Calculated properties

Hf2CuAl (P4/mmm, tetragonal), lattice fixed to that of Ti2CuAl | DFT-PBE | density of states N(E) averaged over approximately EF ± 0.2 eV: 0.459 states/eV per atom | average electron speed at the Fermi level: 4.683 10⁵ m/s
PbMgGe2O6 (P-3, trigonal) | r2SCAN+rVV10 | enthalpy of formation: -2.04 eV atom⁻¹
scheelite-type YVO4 | r2SCAN+rVV10 | net magnetic moment μ: 0.00 Bohr magnetons per atom
WMoSe4 (C2/m, monoclinic), 2D form, 2-layer | PBE+D3(BJ) | cleavage energy Ecl: 0.59 J/m²
YCo (P6_3/mmc, hexagonal) | DFT (r2SCAN) | enthalpy of formation: 0.09 eV atom⁻¹
WO2Cl2 (Pmc21) | hybrid DFT (HSE06) | theoretical bandgap energy: 3.26 eV; vs experiment: WO2Cl2 (Cc): band gap = 2.8 eV (UV-vis diffuse reflectance)
YMgTl (P-62m, hexagonal) | DFT-PBE | density ρ: 6.82 g/cm3 | decomposition energy ΔEd (compound minus competing phases): -103 meV atom⁻¹ | cohesive energy per atom: 2.92 eV atom⁻¹ | DOS(EF): 0.14 per eV per atom
LaCuOSe (P4/nmm, tetragonal), -1.5% (110) biaxial strain | DFT-PBEsol | total (electronic + ionic) dielectric constant: 19.6